Si2H6C3Cl4 (P-1, Z = 2, 293 K, diffraction) | measured | volume of the conventional unit cell 477 Å³